Simulation summary

## Ba3S7Zr2 (I4/mmm, no. 139)
r2SCAN + SOC results
remark: The undoped crystal's own electrons and holes change the coefficient by 10 μV/K or more up to 10¹⁸ per cm³ at 600 K and up to 10¹⁹ at 900 K, and the second set's often at heavier doping and lower temperature too. Those values, of which some even have their sign reversed, hang on the gap, and on giving electrons and holes the same relaxation time. r2SCAN usually makes a gap too narrow. HSE06 gives these bands a gap of 1.24 eV
intrinsic thermopower at 600 K with a scattering rate proportional to the density of states: -693 μV K⁻¹
intrinsic thermopower at 900 K with a scattering rate proportional to the density of states: -486 μV K⁻¹

## ILi6NO5 (F-43m, no. 216)
r2SCAN+D3(BJ)-ATM results
static εr: 8

## NiTe2/monolayer MoSSe (S side down) junction
r2SCAN+rVV10 with HSE06 band edges results
remark: this method failed a lab check: a barrier's change between two contacts, against spectra
n-type SBH: 0.396 eV
p-type SBH: 1.55 eV

## AuIn3P2Se2 (P-4m2, no. 115)
HSE results
computed electronic band gap: 0.3 eV

## Mg2Ni3In (P63/mmc)
r²SCAN results
(ρλ)_max (worst transport axis): 17.8 ×10⁻¹⁶ Ω m²

## Cl6CsMnRh (P312, no. 149)
r2SCAN+U+rVV10 results
formation energy relative to the convex hull: 50 meV atom⁻¹
volumetric mass density: 3.11 g/cm³

## CuC3NH4I (P-1, no. 2)
r2SCAN and r2SCAN+rVV10 results
static εr: 5

## O3PbZr (Pnma, no. 62), electron carriers
HSE06 + SOC results
absolute Seebeck coefficient S(T = 900 K) at doping level N = 1e+18 cm⁻³: -581 μV K⁻¹
absolute Seebeck coefficient S(T = 900 K) at doping level N = 1e+19 cm⁻³: -386 μV K⁻¹
absolute Seebeck coefficient S(T = 900 K) at doping level N = 1e+20 cm⁻³: -214 μV K⁻¹
absolute Seebeck coefficient S(T = 900 K) at doping level N = 1e+21 cm⁻³: -101 μV K⁻¹

## O4SbSc (I41/a, no. 88)
HSE results
formation energy: -2.3 eV/atom

## baddeleyite (O2Zr), (Sc_Zr–Mg_Zr) defect complex
PBE0 results
pair binding energy for Mg_Zr⁰ + Sc_Zr⁻ -> (Mg_Zr–Sc_Zr)⁻ (positive = bound): 0.25 eV
pair binding energy for Mg_Zr²⁻ + Sc_Zr⁻ -> (Mg_Zr–Sc_Zr)³⁻ (positive = bound): -0.30 eV

## monoclinic Cu2S3Si
HSE results
computed smallest valence-to-conduction band gap at the same k-point: 2.468 eV
lab value: band gap 2.56 eV (powder)

## TiIrRuAl6 (P4mm)
GGA-PBEsol results
remark: without LO-TO splitting
top zone-centre optical mode: 426 cm-1

## FeMoSi (P-62m, no. 189)
r²SCAN results
computed electronic band gap: 0.0 eV

## IrMg4PdSi2 (P-6m2, no. 187)
r²SCAN results
B0: 104 GPa

## AgAt4In (I-4, no. 82), +1.6% biaxial strain in the (001) plane, other dimensions held
GGA-PBEsol results
softest optical mode frequency at q = 0 (negative if unstable): 17.99 cm-1

## Ni3PtSi2 (P-6m2, no. 187)
TM results
electronic density of states near the Fermi level (within about 0.2 eV): 0.553 states/eV per atom